{"compound": "C8H20N4P2S2", "space_group": "#14", "method": "r2SCAN + spin-orbit coupling", "magnitude of the valence-band spin splitting [meV]": 0.00, "VB spin-splitting coefficient α [eV Å]": 0.00, "spin splitting Δ_CB [meV]": 0.00, "conduction-band spin-splitting constant α [eV Å]": 0.00}
{"compound": "Ca2InNi4Si3", "space_group": "#115", "method": "r²SCAN", "bulk resistivity times mean free path along the axis where the product is largest [×10⁻¹⁶ Ω m²]": 17.7}
{"compound": "B3C5U4", "space_group": "#25", "system": "+1.2% uniaxial strain along [100]", "method": "HSE", "calculated band gap [eV]": 0.00}
{"compound": "CrF6Sb", "space_group": "#148", "method": "r²SCAN", "remark": "doubtful: two programs disagree under PBEsol", "volume per atom [Å³ per atom]": 14.4}
{"compound": "CI4", "space_group": "#121", "system": "-0.8% uniaxial strain along [110]", "method": "HSE06+D3", "lattice parameter a [Å]": 6.426, "lattice parameter c [Å]": 9.801, "calculated density [g/cc]": 4.264, "mean nearest-neighbour distance [Å]": 2.151, "minimum first-shell distance around I [Å]": 2.151, "largest I–ligand distance in the first coordination shell [Å]": 2.151, "lab value": "unstrained CI4 (I-42m): a = 6.409, c = 9.558 Å; unstrained CI4 (cubic, P-43m): density = 4.32 g/cm³"}
{"compound": "ScFe4Al8", "space_group": "I4/mmm", "system": "Sc 2p core level, reference: scandium, in space group 194", "method": "r²SCAN", "binding energy with respect to E_F [eV]": 398.48, "binding energy shift ΔE_B [eV]": 0.18, "initial-state contribution to the core-level shift [eV]": 0.12, "BE shift due to core-hole screening [eV]": 0.06}
{"compound": "VCrFeAl", "space_group": "F-43m", "method": "r²SCAN", "abs. cross section per particle volume (small sphere in water, 400–700 nm) [μm²/μm³]": 9.1, "abs. cross section per particle volume (small sphere in water, 700–1350 nm) [μm²/μm³]": 3.1}
{"compound": "MoAs2Se", "space_group": "P-1", "system": "(101) surface", "method": "r²SCAN", "vacuum work function [eV]": 4.68}
{"compound": "CuPt", "space_group": "#129", "method": "EAM (force field)", "lowest zone-center optical phonon frequency (negative if imaginary) [cm-1]": 88.38}
{"compound": "GdIr2B2", "space_group": "Fddd", "method": "r²SCAN", "Fermi-level DOS including spin-orbit effects [per eV per atom]": 0.45}
{"compound": "Ti3Au2In3", "space_group": "P-62m", "method": "r²SCAN", "electric field gradient V_zz at Ti [×10²¹ V/m²]": 4.28, "EFG asymmetry parameter η at the Ti site": 0.47, "absolute value of the nuclear quadrupole coupling constant of titanium [MHz]": 25.6, "highest ν_NQR(Ti) [MHz]": 5.36, "electric field gradient V_zz at In [×10²¹ V/m²]": -10.8, "EFG asymmetry parameter η at the In site": 0.41}
{"compound": "Lu2O5Ti", "space_group": "#63", "method": "TASK", "calculated difference between the minimum direct gap and the fundamental gap with the TASK functional [eV]": 0.11}